First-principles data

## interface of Al0.375Ga0.625As0.8125P0.1875 with Al0.5625Ga0.4375As0.6875P0.3125, strained to GaAs (001)
HSE06 + spin-orbit coupling results
electron barrier from the first layer into the second layer: -0.146 eV
hole barrier from the first layer into the second layer: 0.152 eV
calculated Eg(first layer): 1.884 eV
calculated Eg(second layer): 1.890 eV

## H4 Na2 Pd1 (space group Cmce, orthorhombic)
r²SCAN+rVV10 results
formation energy per atom: -0.28 eV atom⁻¹

## Mn2 P1 Pt8 (space group P4/mmm, tetragonal)
r²SCAN results
wavelength at the reflectance minimum: 540 nm
reflectivity at the bottom of the spectral dip: 58 %

## arsenopyrite-type RuSbTe (space group P2_1/c, monoclinic), Br replacing Te (Br_Te), defect formation energy minimized over growth conditions
r²SCAN with HSE06 band edges results
E_f(q = +1, EF = E_VBM): 0.78 eV

## Ag1 Cl4 In1 (space group P-42c, tetragonal)
r²SCAN+rVV10 results
electron effective mass for density of states calculations: 0.47 m₀
conduction band effective density of states Nc at 300 K: 8.2e+18 cm^-3
CB1–CB2 separation: 0.73 eV
hole effective mass: 4.0 m₀
mh* (DOS): 9.5 m₀
effective DOS Nv (T = 300 K): 7.3e+20 cm^-3

## InAsSe3 (space group C2/m), electrons
HSE06 + spin-orbit coupling results
thermoelectric power (TEP) at 300 K with doping of 1e+18 per cubic centimetre: -420 μV/K
thermoelectric power (TEP) at 300 K with doping of 1e+19 per cubic centimetre: -228 μV/K
thermoelectric power (TEP) at 300 K with doping of 1e+20 per cubic centimetre: -79 μV/K

## Sb6STe8 (space group Cm), sheet, 1 layer
MS0 results
remark: doubtful: it includes the strain energy of another functional's geometry
formation energy per atom: -0.09 eV atom⁻¹

## interface of LaScxIn1−xO3 (x = 0.25) with KTaO3, strained to LaSc0.25In0.75O3 (001)
a dielectric-dependent hybrid + spin-orbit coupling results
remark: this method failed a lab check: barrier for electrons
electron barrier from the first layer into the second layer: -1.811 eV

## Ni2 Rh1 S4 (1 0 1) surface (space group Imma, orthorhombic), top layer a half-occupied layer of Ni, then Ni and 3 S
r²SCAN results
mean of the two principal surface stresses (tension positive): -0.4 N/m

## Cu2 Ga1 (space group Pnma, orthorhombic)
r²SCAN results
ε2^inter(0.5 eV): 43
ε2^inter(0.75 eV): 18
ε2^inter(1 eV): 12
ε2^inter(1.25 eV): 12
ε2^inter(1.5 eV): 17
ε2^inter(2 eV): 14

## C1 Ge7 Si6 (space group R3m, rhombohedral)
GFN1-xTB (tight binding) results
N(E) within ~0.4 eV of EF: 0.098 states/eV per atom

## Ce3 Na4 Pb1 S8 (space group R-3m, rhombohedral)
r²SCAN results
N(EF): 0.93 per eV per atom

## Ir8 Ni1 (space group I4/mmm, tetragonal)
r²SCAN results
real dielectric function ε1(633 nm): -25
Im(ε) at 633 nm: 38

## Ba1 Ge3 O9 Sn1 (space group P-6c2, hexagonal)
r²SCAN results
cell volume per atom: 15.3 Å3/atom
measured: volume = 15.04 Å³/atom (diffraction)

## skutterudite cobalt triphosphide, Si replacing P (Si_P), defect formation energy minimized over growth conditions
r²SCAN with HSE06 band edges results
ΔHf (EF = E_VBM + Eg/2): -0.13 eV

## Ag1 La1 Sn1 (space group P6_3mc, hexagonal)
r²SCAN results
zz component of the La electric-field-gradient tensor in its principal axis system: -0.34 ×10²¹ V/m²
EFG asymmetry (La): 0.00
magnitude of the La quadrupole coupling constant: 1.70 MHz
highest pure quadrupole resonance frequency of lanthanum: 0.365 MHz
zz component of the Ag electric-field-gradient tensor in its principal axis system: 7.34 ×10²¹ V/m²
EFG asymmetry (Ag): 0.00

## Br2 H1 I1 Rb4 (space group P2/m, monoclinic)
HSE06 results
remark: doubtful
me*: 0.99 m₀

## Eu1 H4 N12 P6 (space group Fmm2, orthorhombic)
r²SCAN results
zz component of the Eu electric-field-gradient tensor in its principal axis system: -16.1 ×10²¹ V/m²
EFG asymmetry (Eu): 0.04
magnitude of the Eu quadrupole coupling constant: 351 MHz
highest pure quadrupole resonance frequency of europium: 105 MHz
zz component of the H electric-field-gradient tensor in its principal axis system: 3.37 ×10²¹ V/m²
EFG asymmetry (H): 0.17

## Sr3SnTe4 (space group P4/mmm)
r²SCAN + spin-orbit coupling results
remark: The undoped crystal's own electrons and holes change the coefficient by 10 μV/K or more up to 10¹⁸ per cm³ at 900 K, and the second set's often at heavier doping and lower temperature too. Those values hang on the gap, and on giving electrons and holes the same relaxation time. r2SCAN usually makes a gap too narrow. HSE06 gives these bands a gap of 1.06 eV
conductivity-to-relaxation-time ratio (undoped, a direction, 600 K): 0.0036 ×10¹⁸ per Ω m s
conductivity-to-relaxation-time ratio (undoped, a direction, 900 K): 0.098 ×10¹⁸ per Ω m s
σc/τ (undoped, 600 K): 1.2e-05 ×10¹⁸ per Ω m s
σc/τ (undoped, 900 K): 0.00026 ×10¹⁸ per Ω m s

## C1 F8 Sn1 (space group P2_1/c, monoclinic)
r²SCAN+rVV10 results
magnetic moment: 0.00 μB/atom

## Cd1 S5 Zn4 (11-20) surface (space group R3m, rhombohedral)
r²SCAN+rVV10 results
E_surf: 0.61 J/m^2

## Ag1 Cl6 Na1 Pu1 (space group P-31c, trigonal)
r²SCAN+U results
zz component of the Na electric-field-gradient tensor in its principal axis system: 0.162 ×10²¹ V/m²
EFG asymmetry (Na): 0.52
magnitude of the Na quadrupole coupling constant: 0.407 MHz
highest pure quadrupole resonance frequency of sodium: 0.212 MHz
zz component of the Ag electric-field-gradient tensor in its principal axis system: 0.23 ×10²¹ V/m²
EFG asymmetry (Ag): 0.62

## Mn2 Pt1 W1 (space group P4/mmm, tetragonal)
r²SCAN results
N(E) within ~0.4 eV of EF: 0.625 states/eV per atom
spin polarization near the Fermi level: -45.90 %
maximum local spin moment: 2.670 μ_B

## AgAm5S8 (space group I-4)
r²SCAN results
total DOS at the Fermi energy calculated with SOC: 0.98 per eV per atom

## C4 Pd1 Ti6 (space group Cmcm, orthorhombic)
r²SCAN results
remark: metallic, and in good metals electrons carry most of the heat
K/μ: 1.67
longitudinal elastic wave velocity (vl): 8.16 km s⁻¹
vt: 4.71 km s⁻¹
average sound speed v_avg: 5.23 km s⁻¹
Debye temperature TD: 680 K
minimum lattice thermal conductivity κ_min: 1.9 W m⁻¹ K⁻¹

## Ba2 La1 Rh9 (space group R-3m, rhombohedral)
r²SCAN results
5d-projected local density of states at the Fermi level per eV per barium atom: 0.20
5d-projected local density of states at the Fermi level per eV per lanthanum atom: 0.30
4f-projected local density of states at the Fermi level per eV per lanthanum atom: 0.062
4d-projected local density of states at the Fermi level per eV per rhodium atom: 1.02

## Co1 Ni1 Si4 (space group Pmmn, orthorhombic), neutral C interstitial (C_i), 24-atom supercell
GGA-PBEsol results
max. displacement of host atoms: 0.274 Å

## Be2 Se3 Zn1 (0 1 0) surface (space group Cc, monoclinic), 5.6 Å thick
HSEsol results
surface ionization potential: 6.49 eV

## Ag2 F6 Pd1 (space group P4_2/mnm, tetragonal)
r²SCAN results
electron effective mass for density of states calculations: 4.3 m₀
conduction band effective density of states Nc at 300 K: 2.2e+20 cm^-3
CB1–CB2 separation: 0.00 eV
hole effective mass: 4.8 m₀
mh* (DOS): 11 m₀
effective DOS Nv (T = 300 K): 9.2e+20 cm^-3

## Cu1 O4 Ru1 (space group I4_1/a, tetragonal)
r²SCAN+U+rVV10 results
formation energy per atom: -0.77 eV atom⁻¹

## Ca1 In2 O6 Ti1 (space group R3, rhombohedral), absolute temperature 300 K
r²SCAN results
median phonon MFP for thermal transport: 76 nm
median speed of heat-carrying phonons: 3.4 km s⁻¹
median heat-carrier lifetime: 19 ps

## La1 Ni4 Pd1 (space group Cmmm, orthorhombic)
r²SCAN results
μ_0M_s: 0.22 T
electron spin polarisation at εF: -60 %